First-principles data

Q: What does r2SCAN give for B2 TiRu (Pm-3m)?
A: The E_f is -0.9 eV per atom.
Experiment gives it a formation enthalpy of -154 kJ/mol (by calorimetry).